formula  symmetry  system  method  result  experiment
CaCu5-type Pt₅Sr  -  -  r²SCAN  enthalpy of formation -0.60 eV per atom  -
monoclinic SbZn  P2₁/c, monoclinic  -  r2SCAN+rVV10  conduction-band effective mass 0.11 m₀  SbZn (Pbca): electron mass = 0.15 m_e (300 K)
Cu2AlBS4  I-4  S vacancy  r2SCAN with HSE06 band edges  ZPL position for hole capture by a center of charge -1 2.31 eV; lattice reorganization energy λ (h⁺ capture, initial q = -1) 0.27 eV; ⟨ħω⟩ (h⁺ capture, initial q = -1) 44 meV; Huang–Rhys factor (lower bound) for hole capture in the -1 charge state 6.0; classical barrier for nonradiative hole capture in charge state -1 3.93 eV; E_em (radiative h⁺ capture, initial charge -1) 2.05 eV  -
triclinic CsFePO₄·6H₂O  P1, triclinic  -  HSE06  theoretical band gap E_g 3.84 eV  -
P21/m MoTe2(001) on R-3m RbDyS2(0001)  -  -  r2SCAN+rVV10  minimum distance across the interface d_min 3.65 Å; interfacial dipole energy 2.88 eV  -
orthorhombic F₁₅MnNa₅Zr₂  Cmcm, orthorhombic  -  r2SCAN+U  Pugh's ratio B/G 2.02; v_l 4.92 km s⁻¹; sound velocity v_T (shear mode) 2.68 km s⁻¹; average elastic wave velocity v_m 2.99 km s⁻¹; T_D 379 K; κ_min 1.0 W/m-K  -
monoclinic BiLaRb₂S₄  P2/m, monoclinic  -  r²SCAN  conduction-band effective mass 0.43 m₀  -
RbPaF6  Cmme  -  r2SCAN+rVV10  average volume per atom 17.5 Å3/atom  volume = 17.73 Å³/atom (diffraction)